Calculated properties

[r2SCAN+rVV10 with HSE06 band edges] SnO2-terminated BaSnO3(001)–Ru(0001) interface: n-SBH = -0.113 eV
[r2SCAN + SOC] breyite (CaSiO3), conduction electrons: thermoelectric power at 900 K and a carrier density of 1e+18 cm⁻³ = -549 μV K⁻¹, thermoelectric power at 900 K and a carrier density of 1e+19 cm⁻³ = -352 μV K⁻¹, thermoelectric power at 900 K and a carrier density of 1e+20 cm⁻³ = -168 μV K⁻¹
[r²SCAN] MgTiIrAl in F-43m, T/K = 300: third- to second-order force ratio F3/F2 in percent at classical thermal displacements = 11, percentage contribution of four-phonon processes to the scattering of heat-carrying phonons = 3, wave-like tunneling share of κL in percent = 3
[r²SCAN] SrCuAuP in P4/nmm: average Bader volume of Sr = 18.5 Å³, average Bader volume of Cu = 12.5 Å³, average Bader volume of Au = 26.5 Å³, average Bader volume of P = 24.7 Å³
[r²SCAN] BaMnAsF in P4/nmm: Vzz(Ba) = -0.63 ×10²¹ V/m², EFG asymmetry (Ba) = 0.00, absolute value of the nuclear quadrupole coupling constant of barium = 3.61 MHz, Ba NQR frequency ν_NQR (highest line) = 1.80 MHz, Vzz(Mn) = 2.15 ×10²¹ V/m², EFG asymmetry (Mn) = 0.00
[r2SCAN+rVV10] cubic Cs3Sb(1 0 0) slab in Fm-3m, half a layer of Cs termination above CsSb (remark: The ionisation energy lies outside the usual range, so it may be wrong): work function Φ = 1.6 eV; vs experiment: Cs3Sb (Fm-3m): work function = 1.7 eV (film)
[BEEF-vdW] W2ReS4Se2 in Cm: density of states N(E) averaged over approximately EF ± 0.2 eV = 0.535 states/eV per atom
[vdW-DF-cx] TiSb2P2 in Amm2: density of states N(E) averaged over approximately EF ± 0.4 eV = 0.470 states/eV per atom
[r²SCAN] Ag5Au4 in I4/mmm: B0 = 125 GPa
[SCAN] BeTa in Cmcm: atomic volume = 13 A^3/atom
[HSE06 + SOC] Al0.0625Ga0.9375As0.4375Sb0.5625–In0.25Ga0.75As0.75Sb0.25 heterointerface, coherently strained to (001)-oriented InP: conduction band offset Ec(second layer) − Ec(first layer) = -0.385 eV, valence band offset Ev(first layer) − Ev(second layer) = 0.142 eV, theoretical band gap Eg of the first layer = 0.777 eV, theoretical band gap Eg of the second layer = 0.534 eV
[G0W0 from r2SCAN, before the exciton] Rb2Sn3O7 in P-1: theoretical fundamental gap from G0W0 without electron–hole interaction = 4.70 eV
[r²SCAN] ScMgGa2 in P4/mmm: DOS(EF) = 0.27 per eV per atom
[r²SCAN] Fe3PdP8 in P2/m: stiffness matrix element C44 = 97.9 GPa, stiffness matrix element C55 = 170 GPa, stiffness matrix element C66 = 176 GPa, stiffness matrix element C15 = -10.3 GPa, stiffness matrix element C25 = -12.5 GPa, stiffness matrix element C35 = 9.7 GPa
[r²SCAN] Ti4NbSiSb2 in I4/mcm: theoretical E_gap = 0.0 eV
[r2SCAN+U] Mg2CrV3O11 in P-1: average Bader volume of Mg = 5.0 Å³, average Bader volume of Cr = 7.7 Å³, average Bader volume of V = 7.1 Å³, average Bader volume of O = 15.1 Å³
[r²SCAN] CuMnTiS4 in Imma: site-projected magnetic moment of Cu = -0.09 μ_B, site-projected magnetic moment of Mn = 3.71 μ_B, site-projected magnetic moment of Ti = 0.24 μ_B
[r2SCAN+rVV10] Zn2SnO4(010) [spinel (110)]/Li2Se(110) interface: work of separation per unit area = 1.77 J/m2, shortest interatomic distance across the interface = 1.86 angstrom, interface dipole = 0.01 eV
[r²SCAN] Sc2MgHfAs4 in P2/m: mean atoms-in-molecules (AIM) charge on Sc = 1.68 e, mean atoms-in-molecules (AIM) charge on Mg = 1.67 e, mean atoms-in-molecules (AIM) charge on Hf = 1.88 e, mean atoms-in-molecules (AIM) charge on As = -1.73 e
[r2SCAN+rVV10] Cs2O in P-3m1: E_form = -1.2 eV atom⁻¹; vs experiment: Cs2O (R-3m): formation enthalpy = -82.7 kcal/mol (298 K)
[r²SCAN] ordered IrSn0.5Ge0.5 in Pmmn: interband part of Im ε(ω) at a photon energy of 0.5 eV = 19, interband part of Im ε(ω) at a photon energy of 0.75 eV = 9.6, interband part of Im ε(ω) at a photon energy of 1 eV = 18, interband part of Im ε(ω) at a photon energy of 1.25 eV = 26, interband part of Im ε(ω) at a photon energy of 1.5 eV = 25, interband part of Im ε(ω) at a photon energy of 2 eV = 17
[r²SCAN] Sn2Ge3SiN8 in Imm2, neutral N vacancy (next to 2 Ge and 2 Sn), 28-atom cell, from the pure elements: formation energy = 1.9 eV
[r2SCAN with HSE06's shift] glassy Te57Se33In10 (remark: a learned potential made the glass): refractive index at 1550 nm = 4.377
[HSE06 + SOC] AuPS4 in P-1, p-type transport: (PF/τ)_max (300 K) = 4.5 ×10¹⁰ W/(m K² s), (PF/τ)_max (600 K) = 11 ×10¹⁰ W/(m K² s), (PF/τ)_max (900 K) = 16 ×10¹⁰ W/(m K² s)